r²SCAN gives Mg$_{2}$PdAu$_{2}$ (C2/m, no. 12) a bare Drude plasma energy of 6.34 eV, a smallest principal value of unscreened ħω_p of 5.48 eV, a −ε′/ε″ (633 nm) of 1.5, a solar absorptance of an opaque sample of 25 %, a fraction of daylight transmitted by a 10-nm-thick film of 41 % and a width of the energy range where the principal components of Re ε differ in sign of 0.00 eV.
r²SCAN gives NiSe$_{2}$V$_{2}$O$_{10}$ (P-1, no. 2) a largest on-site spin moment of 1.659 μ_B.
r2SCAN+rVV10 predicts that I4/mmm Pt2Si(112) on Fm-3m CoSi2(111) has an ideal work of separation of 2.88 J/m2, a shortest nearest-neighbour distance across the interface of 2.31 Å and an interfacial contact potential of 0.0932 eV.
GGA-PBEsol gives YMn3Al3GaO12 (R-3) (remark: not the ground state) an incompressibility of 221 GPa.
r²SCAN gives CaScNi$_{2}$Ge$_{2}$ (P-3m1, no. 164) an avg. Bader charge (Ca) of 1.42 e, an avg. Bader charge (Sc) of 1.54 e, an avg. Bader charge (Ni) of -0.63 e and an avg. Bader charge (Ge) of -0.85 e.
r²SCAN predicts that Ti$_{6}$OS$_{2}$ (C2/m, no. 12) has a N(E$_{F}$) of 0.44 per eV per atom.
SOGGA gives anatase TiO$_{2}$ (I4$_{1}$/amd, no. 141) a theoretical bandgap of 2.08 eV. When it is measured, the band gap is 3.26 eV (anatase).
r2SCAN+rVV10 predicts that TaTcS$_{4}$ (Pm, no. 6) has a m$_{dh}$* of 1.0 mₑ, a N$_{v}$ at 300 K of 2.6e+19 cm^-3 and an energy offset between the first and second valence bands of 1.29 eV.
r²SCAN gives Sr3Mg2Al4 (C2/m) a CIELAB lightness L* of 80, a CIE 1976 a* coordinate of -2, a b* value of 3 and a chroma in the CIE L*a*b* colour space of 3.
r2SCAN+rVV10 predicts that SrPtBi$_{2}$ (Cmcm, no. 63) has a Drude plasma energy ħΩ_p of 3.95 eV, a square root of the mean-square Fermi velocity of 7.43 ×10⁵ m/s, a ρ$_{0}$ × λ of 24.2 ×10⁻¹⁶ Ω m², a minimum plasma energy ħω_p of 2.61 eV, a largest principal plasma frequency of 4.88 eV and a resistivity–mean free path product along the best axis of 16.5 ×10⁻¹⁶ Ω m².
r2SCAN+U+rVV10 predicts that Sn2MnNaCl8 (P2/m, No. 10) has a number of electrons in occupied 3d states per Mn atom of 5.2, a centre of gravity of the occupied Mn 3d states with respect to the Fermi energy of -3.79 eV, a number of electrons in occupied 5s states per Sn atom of 1.8, a centre of gravity of the occupied Sn 5s states with respect to the Fermi energy of -5.20 eV, a number of electrons in occupied 5p states per Sn atom of 1.4 and a number of electrons in occupied 3p states per Cl atom of 5.5.
DFT-LDA gives 2H-YCuO$_{2}$ (P6$_{3}$/mmc, no. 194) a theoretical bandgap of 2.74 eV. As measured, YCuO2 (phase not stated) has an optical gap of 3.5 eV.
r2SCAN+rVV10 predicts that CuC$_{3}$N$_{7}$H$_{4}$ (P-1, no. 2) has an electron effective mass at 5° from [110] of 4.6 mₑ and an electron effective mass at 18° from [1−10] of 13 mₑ.
r²SCAN gives Ta$_{4}$Nb$_{3}$Ni$_{6}$ (R-3m, no. 166) a G-modulus of 97.1 GPa, a Young's modulus of elasticity of 254 GPa, a transverse contraction ratio of 0.31, a volumetric mass density of 12.1 g/cc, a bulk modulus (K) of 223 GPa and a universal elastic anisotropy index of 0.13.
r²SCAN predicts that SrPt$_{4}$Au$_{8}$ (I4/mmm, no. 139) has a cell volume per atom of 18.5 Å^3/atom.
r²SCAN gives ZnScInS$_{3}$ (Cmcm, no. 63) a bulk modulus divided by modulus of rigidity of 2.32, a longitudinal elastic wave velocity (v$_{l}$) of 3.77 km s⁻¹, a transverse elastic wave velocity v$_{t}$ of 1.97 km s⁻¹, a v$_{m}$ of 2.21 km s⁻¹, a Debye characteristic temperature of 233 K and a glass limit of κ$_{lat}$ of 0.54 W/m-K.
r²SCAN gives Mn$_{2}$Fe$_{3}$ (C2/c, no. 15) a volumetric mass density of 6.94 g/cc, a decomposition energy (negative if stable) of 175 meV per atom, a cohesive energy per atom of 3.92 eV atom⁻¹ and a density of states at the Fermi energy of 0.56 per eV per atom.
HSE predicts that BaCaPt$_{2}$Ga$_{2}$ (P-3m1, no. 164) has a theoretical bandgap of 0.00 eV.
GGA-PBEsol gives NaBiTe$_{2}$ (R3m, no. 160) a lowest zone-centre optic mode frequency (negative when imaginary) of 72.44 cm^-1, a mean clamped-ion dielectric constant of 13.73, a mean phonon thermal conductivity κ$_{ph}$ at a temperature of 300 K of 1.078 W/m-K, a lattice contribution to the thermal conductivity normal to the c axis at 300 K of 1.240 W/m-K, an orientation-averaged phonon thermal conductivity at 300 K for isotopically pure material of 1.083 W/m-K and a static refractive index n(0) averaged over directions of 3.705. When NaBiTe2 (alloy, Fm-3m) is measured, the thermal conductivity is 0.64 W/(m K) (300 K).
r2SCAN+rVV10 predicts that BaGeO$_{3}$(001) with a Ta(110) overlayer, lattice match 2 (remark: this method failed a lab check: work of separation) has an ideal work of separation of 1.08 J/m2.
r2SCAN+rVV10 predicts that RbI$_{3}$ (Pnma, no. 62) has a Rb RMS displacement per axis at 298 K of 0.209 Å and an I RMS displacement per axis at 298 K of 0.186 Å.
r2SCAN+U+rVV10 shifted to the HSE06 gap gives KCdFeCl$_{5}$ (C2/c, no. 15) a long-wavelength refractive index of 1.74, a high-frequency dielectric constant ε$_{∞}$ of 3.03, a refractive index at 589 nm of 1.77, a Δn (long-wavelength limit) of 0.025, a birefringence at 589 nm of 0.027 and a reciprocal dispersive power of 31.
GGA-PBEsol predicts that the (10-11) surface of VRe3C2 (P63/mmc) has a surface formation energy of 3.47 J/m2.
r²SCAN gives Gd$_{6}$BiO$_{12}$ (R-3, no. 148) (at 300 kelvin) a cubic-to-harmonic force ratio in percent at classical thermal displacements of 18, a Γ$_{4ph}$ as a percentage of Γ$_{total}$ for heat-carrying phonons of 4 and a percentage of κ$_{lat}$ carried by phonon coherences of 8.